B2 NiAl: calculated and measured properties

Shear modulus
- calculated, HSE06+D3: 96.1 GPa
- calculated, B3LYP: 73.6 GPa
- calculated, DFT-PBEsol: 79.04 GPa
- calculated, DFT-HSE06: 82.5 GPa
- calculated, MS2: 73.8 GPa
- calculated, HSEsol: 88.4 GPa
- calculated, DFT-r2SCAN: 84.08 GPa
- calculated, r2SCAN+D4: 87.7 GPa
- calculated, AM05: 82.08 GPa
- calculated, DFT (LDA): 83.09 GPa
- calculated, PBE0: 89.5 GPa
- calculated, r2SCANh: 89.8 GPa
- calculated, DFT-PBE: 71.68 GPa
- calculated, r2SCAN0: 98 GPa
- lab: 71.5 GPa (B2, 298 K)

Resistivity at 300 K
- calculated, DFT-PBEsol: 5.55 μΩ cm
- calculated, DFT-r2SCAN: 5.48 μΩ cm
- calculated, phonons alone in r2SCAN, at 300 K: 5.48 μΩ cm
- lab: 9.3 μΩ cm (300 K)
- lab: 22 μΩ cm (cubic)
- lab: 9.8 μΩ cm (CsCl structure, 298 K)
- lab: 8.4 μΩ cm (β, 298 K)

Lattice thermal conductivity at 300 K
- calculated, DFT-r2SCAN: 19 W/(m K)
- lab: 76 W/(m K) (thermal conductivity)
- lab: 80 W/(m K) (thermal conductivity)

Young's modulus
- calculated, rSCAN: 206.4 GPa
- calculated, DFT (LDA): 217 GPa
- calculated, PBE+D3: 212 GPa
- calculated, DFT-r2SCAN: 219 GPa
- calculated, DFT-HSE06: 213 GPa
- calculated, PET-MAD-S 1.6 (machine-learned potential): 189.4 GPa
- calculated, RPBE: 180 GPa
- calculated, PBE0: 229 GPa
- calculated, DFT-PBE: 186.9 GPa
- calculated, HSE06+D3: 247 GPa
- calculated, r2SCAN+rVV10: 221.3 GPa
- calculated, PW91: 185 GPa
- calculated, SevenNet-l3i5 (machine-learned potential): 124.2 GPa
- calculated, SevenNet-0 (machine-learned potential): 99.07 GPa
- lab: 188 GPa (polycrystal, 298 K)
- lab: 206 GPa (B2)
- lab: 184 GPa (single crystal, aggregate average of measured single-crystal constants)

Thermal expansion at 300 K
- calculated, DFT-PBEsol: 11.76 10⁻⁶/K
- calculated, DFT (LDA): 11.48 10⁻⁶/K
- calculated, DFT-PBE: 12.82 10⁻⁶/K
- calculated, PET-OMAD-S (machine-learned potential): 14.06 10⁻⁶/K
- calculated, DFT-r2SCAN: 12 10⁻⁶/K
- calculated, PBEsol, quasi-harmonic to first order: 12.1 10⁻⁶/K
- calculated, r2SCAN, quasi-harmonic to first order: 11.4 10⁻⁶/K
- calculated, first-order quasi-harmonic phonons in HSE06 (with r2SCAN's k-mesh correction): 12.3 10⁻⁶/K
- calculated, fully quasi-harmonic phonons in HSE06 (with r2SCAN's k-mesh correction): 13.1 10⁻⁶/K
- lab: 14.8 10⁻⁶/K (mean up to 800 C)
- lab: 15.1 10⁻⁶/K (B2 (CsCl type))
- lab: 15 10⁻⁶/K
- lab: 14.5 10⁻⁶/K (mean up to 600 C)

Entropy at 300 K
- calculated, PET-OMAD-S (machine-learned potential): 52.9 J/(K mol NiAl)
- calculated, DFT-PBE: 53.5 J/(K mol NiAl)
- calculated, DFT (LDA): 50.54 J/(K mol NiAl)
- calculated, DFT-PBEsol: 51.3 J/(K mol NiAl)
- calculated, DFT-r2SCAN: 49.74 J/(K mol NiAl)
- lab: 54.1 J/(mol K) (standard entropy, cubic, 298 K)
- lab: 12.93 cal/(mol K) (standard entropy, CsCl type, 298 K)

C12
- calculated, SevenNet-0 (machine-learned potential): 163 GPa
- calculated, CHGNet 0.3.0 (machine-learned potential): 154.9 GPa
- calculated, DFT-r2SCAN: 150 GPa
- calculated, r2SCAN+rVV10: 150.4 GPa
- calculated, revPBE+D3: 152 GPa
- calculated, HSEsol: 149 GPa
- calculated, DFT-PBE: 136.8 GPa
- calculated, r2SCAN+D3: 154 GPa
- calculated, PET-MAD-S 1.6 (machine-learned potential): 123.6 GPa
- calculated, DFT (LDA): 158.2 GPa
- calculated, DFT-HSE06: 140 GPa
- calculated, PET-OMat-S (machine-learned potential): 134.2 GPa
- calculated, vdW-DF2: 123 GPa
- calculated, OFR2: 149 GPa
- lab: 143.2 GPa (single crystal)
- lab: 137 GPa
- lab: 135.4 GPa (single crystal)

Lattice constant a
- calculated, DFT (LDA): 2.836 Å
- calculated, r2SCANh: 2.855 Å
- calculated, DFT-r2SCAN: 2.862 Å
- calculated, PBE0: 2.866 Å
- calculated, PBE+D3: 2.857 Å
- calculated, DFT-HSE06: 2.866 Å
- calculated, revTPSS: 2.861 Å
- calculated, DFT-PBEsol: 2.862 Å
- calculated, MS2: 2.862 Å
- calculated, optB88-vdW: 2.887 Å
- calculated, RPBE: 2.916 Å
- calculated, LAK: 2.892 Å
- calculated, DFT-PBE: 2.893 Å
- calculated, r2SCAN+D4: 2.854 Å
- lab: 2.887 Å (298 K)

Poisson's ratio
- calculated, PBE0: 0.279
- calculated, B3LYP: 0.298
- calculated, HSEsol: 0.291
- calculated, r2SCAN+D3: 0.291
- calculated, DFT-PBE: 0.304
- calculated, DFT-r2SCAN: 0.295
- calculated, PBE+D3: 0.297
- calculated, rev-vdW-DF2: 0.306
- calculated, BEEF-vdW: 0.3
- calculated, EAM (force field): 0.387
- calculated, MACE-MPA-0 (machine-learned potential): 0.32
- calculated, DFT-HSE06: 0.293
- calculated, rVV10: 0.306
- calculated, DFT (LDA): 0.304
- lab: 0.313 (polycrystal, 295 K)